Simulation summary

Th4SbTe3 in #221 was studied in PBEsol, where its volume equals 30.6 A^3/atom. Rb2Sr2PbTe in #99 was studied in HSE06, where its calculated lowest direct bandgap equals 0.37 eV. The (100) face of CoPdSi2 in #4 (film 9.2 angstroms in thickness) was studied in MACE-MPA-0 (machine-learned potential), where its surface energy σ equals 1.11 J m⁻². B2 PdCu ((001) biaxial strain, ε∥ = +2.4%, ε⊥ = 0) was studied in SevenNet-0 (machine-learned potential), where its softest optical mode frequency at q = 0 (negative if unstable) equals 168.7 cm-1. NaCl-type strontia was studied in LDA, where its volume equals 16.2 A^3/atom. In experiments on SrO (Fm-3m), the volume is 17.18 Å³/atom (diffraction). Within r2SCAN, purple plague (AuAl2) is found to have a resistivity ρ at 300 K of 6.0 uOhm cm. In the lab, it shows a resistivity of 8 μΩ cm. Li2AuSn2 in #141 was studied in r2SCAN, where its crystal density equals 6.96 g/cc, its formation energy with respect to competing phases equals 182 meV atom⁻¹, its cohesive energy (E_coh) equals 2.91 eV/atom and its N(EF) equals 0.34 per eV per atom. Zn-doped GaSb (10^20.15 cm⁻³) grown at 700 °C with an anion share of 0.75 was studied in HSE (33% exact exchange) with PBEsol spin-orbit shift, where its acceptor level above the valence band maximum equals 0.0106 eV. Within PBEsol, Ru2IrNi in P3m1 is found to have a ΘD (elastic) of 459.6 K. ZnSiN2 (zinc silicon nitride) in #160 ((0001)-plane biaxial strain: -1.5%) was studied in PBEsol, where its calculated energy gap equals 0.84 eV. The (110) face of SnSiO4 in #20 (film 5.3 angstroms in thickness) was studied in PBE, where its E_vac − E_VBM equals 8.22 eV. NiCoF6 in P-1 was studied in r2SCAN+U, where its net magnetic moment μ equals 0.00 Bohr magnetons per atom. LiBeSb in P63mc was studied in r2SCAN (remark: without LO-TO splitting), where its highest-frequency Γ mode without LO–TO splitting equals 457 cm-1. K2Cu2TiS4 in P42/mcm was studied in HSE06, where its calculated energy gap equals 2.59 eV. When K2Cu2TiS4 (P42/mcm) is measured, the band gap is 2.04 eV (optical absorption). Ca2CoMnO6 in #148 was studied in derived from r2SCAN+U and from harmonic phonons (PBEsol), where its harmonic volumetric lattice heat capacity CV/V at 298 K (PBEsol) equals 3.20 MJ/(m³·K). CuPt-type PtAg was studied in PBEsol, where its DOS within ~0.2 eV of EF equals 0.398 states/eV per atom and its average band velocity magnitude at EF equals 8.399 10⁵ m/s. LiAlO2 (lithium metaaluminate) in #186 was studied in r2SCAN, where its volume equals 8.0 A^3/atom. When LiAlO2 (P41212) is measured, the volume is 10.52 Å³/atom (diffraction). ZrS2 (zirconium(IV) sulfide) in #29 was studied in PBEsol, where its volume equals 19.4 A^3/atom. antifluorite disodium selenide was studied in LDA, where its orientationally averaged effective hole mass (harmonic average) equals 0.692 m0, its VRH shear modulus G equals 16.60 GPa, its polycrystalline Young's modulus (Hill) equals 41.78 GPa, its stiffness matrix element C11 equals 50.56 GPa and its stiffness matrix element C12 equals 17.93 GPa. Within r2SCAN, KNaV2O6 in C2/c is found to have a formation energy from the elements of -2.54 eV/atom. Within the RPA on the volume (on PBEsol's orbitals), Cs5I4Br in #83 is found to have a RPA equilibrium volume of 45.19 A^3/atom. Within r2SCAN, CaSi2CN2 in Cc is found to have a modulus of rigidity (G) of 115 GPa and a Young modulus of 288 GPa. Hf6NiSb2 in P-62m was studied in r2SCAN, where its crystal density equals 12.36 g/cc, its formation energy with respect to competing phases equals -67 meV atom⁻¹, its cohesive energy (E_coh) equals 5.87 eV/atom and its N(EF) equals 0.55 per eV per atom. Within Stillinger-Weber (force field), HgTe in F-43m (at 8 GPa) is found to have a volume of 28.9 A^3/atom. Measurements on HgTe (F-43m) at ambient pressure find a volume of 33.50 Å³/atom (diffraction).